First-principles data

Compound; Space group; Case; experimental value; Method; Remark; Result
rhombohedral YAs3S6; R-3; -; -; r2SCAN+rVV10; -; "density 3.23 g/cc; energy relative to the most stable decomposition products 137 meV atom⁻¹; atomisation energy per atom 3.79 eV/atom"
rhombohedral BaNi12P6 (barium nickel phosphide); R-3m; -; -; r²SCAN; -; "NN Ni–P separation 2.20 Å; NN Ba–P separation 3.45 Å"
monoclinic PbTi2O6 (lead titanium oxide); C2/m; -; -; G0W0 from r2SCAN (with r2SCAN's spin-orbit coupling added); -; "calculated lowest direct G₀W₀ quasiparticle gap including SOC 2.44 eV; calculated difference between the direct and fundamental band gaps (G0W0+SOC) 0.18 eV"
non-crystalline (GeO2)0.526(ZnO)0.421(Al2O3)0.053; -; -; -; r2SCAN+rVV10; "a learned potential made the glass; this method failed its lab check; its conductivities tend to be low"; Allen–Feldman thermal conductivity κAF at T = 600 K 0.841 W/mK
rhombohedral Ni2SrTeO6; R3; -; -; HSE; -; "calculated Eg^dir 3.60 eV; calculated SOC-corrected band gap 3.58 eV"
trigonal MgLaNi2As2 (magnesium lanthanum nickel arsenide); P-3m1; -; -; HSE; -; lowest zone-center optical phonon frequency (negative if imaginary) 103.3 cm^-1
monoclinic ordered Zr0.5Ti0.5Te2; P2/m; -; -; r2SCAN+rVV10; -; "G 20.0 GPa; elastic modulus 48.8 GPa; Poisson's coefficient ν 0.22; density 6.18 g/cc; hydrostatic bulk modulus 26.6 GPa; universal anisotropy factor AU 1.1"
monoclinic Zn3Cd3Se2Te4; Cm; -; -; r²SCAN; -; heat of formation -0.60 eV/atom
cubic Co3MnTe4 (cobalt manganese telluride); P-43m; -; -; HSE; -; "optical dielectric constant 8.33; refractive index 2.89; double refraction 0.000; R (below Eg) 0.236; electronic polarizability volume 35.5 Å³ per formula unit"
trigonal N2H8TiF6; P-3m1; -; -; r2SCAN+rVV10 shifted to the HSE06 gap; -; "ordinary-ray index of refraction at a wavelength of 589 nm 1.57; index of refraction along c at a wavelength of 589 nm 1.54"
WSe2; P-6m2; -; WSe2 (monolayer, P63/mmc): hole mass 0.45 m_e (monolayer, temperature dependence of Shubnikov-de Haas oscillation amplitude); r2SCAN+rVV10; -; "electron effective mass for density of states calculations 1.9 m_0; Nc at 300 K 6.3e+19 per cm³; energy of the next conduction band above the lowest one 0.04 eV; mh 1.0 m_0; valence-band density-of-states effective mass 0.89 m_0; effective DOS Nv (T = 300 K) 2.1e+19 per cm³"
KNaTeBr6; P312; -; -; r²SCAN; -; heat of formation -1.19 eV/atom
rhombohedral MgB9N; R-3m; n-type conduction; -; HSE06 + SOC; -; "thermoelectric power (TEP) at 900 K with doping of 1e+18 per cubic centimetre -647 μV K⁻¹; thermoelectric power (TEP) at 900 K with doping of 1e+19 per cubic centimetre -449 μV K⁻¹; thermoelectric power (TEP) at 900 K with doping of 1e+20 per cubic centimetre -260 μV K⁻¹; thermoelectric power (TEP) at 900 K with doping of 1e+21 per cubic centimetre -113 μV K⁻¹"
orthorhombic BaSr2PbTe4 (barium strontium lead telluride); Pmm2; -; -; r2SCAN+rVV10; -; "density 5.63 g/cc; atomisation energy per atom 4.05 eV/atom"
Hg2Zn4S5Se; R3m; -1% biaxial strain in the (0001) plane; -; PET-OMat-S (machine-learned potential); -; lowest zone-center optical phonon frequency (negative if imaginary) 22.98 cm^-1
tetragonal Sr-Ir-Pd-In compound SrIrPdIn2; P4/nmm; -; -; r²SCAN; -; "ε″ (interband, 3 eV) 7.1; ε″ (interband, 5 eV) 3.7"
trigonal GaBaGeH; P3m1; at 300 kelvin; -; r²SCAN; -; "median mean free path (MFP) of heat-conducting phonons 34 nm; median group velocity of heat-carrying phonons 2.0 km s⁻¹; median relaxation time of heat-carrying phonons 16 ps"
InAl2Sb3; Cc; Sb vacancy, site 4a at 0.13 0.09 0.39; -; r2SCAN+rVV10 with HSE06 band edges; -; "charge-state transition level (1+/0) referenced to the VBM 0.45 eV; donor ionization energy (1+/0) 1.17 eV; acceptor ionization energy (0/1−) 0.45 eV; charge-state transition level (0/1−) under the CBM 1.17 eV; charge-state transition level (1−/2−) referenced to the VBM 1.21 eV; charge-state transition level (1−/2−) under the CBM 0.41 eV"
Na3Ag3CuF8; C2/m; -; -; r2SCAN+U; -; "valence band edge splitting ΔEv between spin channels 0.01 eV; width of the fully spin-polarized energy window above the CBM 0.02 eV"
tetragonal Sc4TiN5 (scandium titanium nitride); I4/mmm; -; -; r²SCAN; without LO-TO splitting; ω_max(Γ) 638 cm^-1
rhombohedral ScGaO3 (scandium gallium oxide); R-3; -; -; r²SCAN; -; "Vzz(Sc) 1.93 ×10²¹ V/m²; asymmetry parameter of the electric field gradient at Sc 0.00; magnitude of CQ(Sc) 10.3 MHz; highest ν_NQR(Sc) 2.20 MHz; Vzz(Ga) 2.24 ×10²¹ V/m²; asymmetry parameter of the electric field gradient at Ga 0.00"
tetragonal ordered LiIn0.5Al0.5Te2; I-4; -; -; r2SCAN+rVV10; -; "average net Bader charge per Li atom 0.87 e; average net Bader charge per In atom 0.86 e; average net Bader charge per Al atom 2.02 e; average net Bader charge per Te atom -1.16 e"
VZnGa; P63/mmc; at 1.5 GPa; -; GGA-PBEsol; -; "cell parameter a 4.174 Å; c-axis length 5.438 Å; density 7.530 g/cc; mean nearest-neighbour (NN) spacing 2.513 Å; shortest Zn nearest-neighbour distance 2.410 Å; longest Zn–neighbour distance in the first coordination sphere 2.767 Å"
orthorhombic ordered Mg0.5Zn0.5S; Pmc2_1; Zn_S defect, crystallographic site 2a located at 0, 0.17, 0.39; -; DD-RSH-CAM; further charges may be stable; "charge-state transition level (2+/1+) referenced to the VBM 2.83 eV; charge-state transition level (2+/1+) under the CBM 1.97 eV; charge-state transition level (1+/0) referenced to the VBM 3.31 eV; donor ionization energy (1+/0) 1.49 eV; acceptor ionization energy (0/1−) 4.07 eV; charge-state transition level (0/1−) under the CBM 0.73 eV"
monoclinic Al2UO6 (aluminum uranium oxide); C2/m; -; -; r²SCAN; -; "formation energy relative to the convex hull 28 meV atom⁻¹; atomisation energy per atom 6.55 eV/atom; density 6.70 g/cc; heat of formation with spin-orbit effects included -3.276 eV/atom"
tetragonal FeGa2S4 (iron gallium sulfide); I-42m; -; -; r²SCAN; -; "phonon cutoff frequency 392 cm^-1; highest long-wavelength LO phonon frequency ωLO 392 cm^-1; centroid of the phonon DOS 228 cm^-1; Debye temperature ΘD based on the mean phonon frequency ⟨ω⟩ 438 K; widest phononic band gap 32 cm^-1; zero-point energy correction 42.5 meV atom⁻¹"
TbCr2Si2; I4/mmm; -; -; r²SCAN; -; "Re εr at 633 nm wavelength 15; ε″(633 nm) 27"
rhombohedral LiCr11O17 (lithium chromium oxide); R3m; -; -; r²SCAN; -; net magnetization 1.14 μB per atom
P-3m1 Ho2O2Se(0001)/P6_3mc ZnO(0001)A stack; -; -; -; r2SCAN+rVV10 with HSE06 band edges; 4f levels left out; "ΔEv (Ho2O2Se relative to ZnO) 1.47 eV; ΔEc (Ho2O2Se relative to ZnO) 1.91 eV"
tetragonal InAg2BS4; I-4; -; -; r²SCAN; -; "lattice contribution to the thermal conductivity along a at 300 K (Boltzmann transport, r2SCAN functional) 0.71 W/mK; lattice thermal conductivity along the b axis at 300 K (BTE, r2SCAN) 0.71 W/mK; lattice thermal conductivity along [001] at 300 K obtained by solving the BTE with r2SCAN force constants 0.48 W/mK; Λ at κ_cum/κL = 0.5 (r2SCAN phonon BTE, 300 K) 3.9 nm; isotopically pure average lattice thermal conductivity at 300 K (r2SCAN, BTE) 0.64 W/mK; 4ph scattering rate Γ_4ph normalised by the total rate for heat-carrying modes at 300 K (BTE with r2SCAN force constants) 29.0 %"
tetragonal In-Sn-Bi compound InSnBi; I4mm; -; -; PET-OMat-S (machine-learned potential); -; "Voigt–Reuss–Hill shear modulus 5.75 GPa; Young's modulus (Voigt–Reuss–Hill average) 16.50 GPa; C11 45.80 GPa; C12 40.16 GPa; C13 39.23 GPa; C33 57.42 GPa"
orthorhombic Ca2BN2H; Pnma; -; -; GW (G0W0 from r2SCAN); -; calculated bandgap 5.27 eV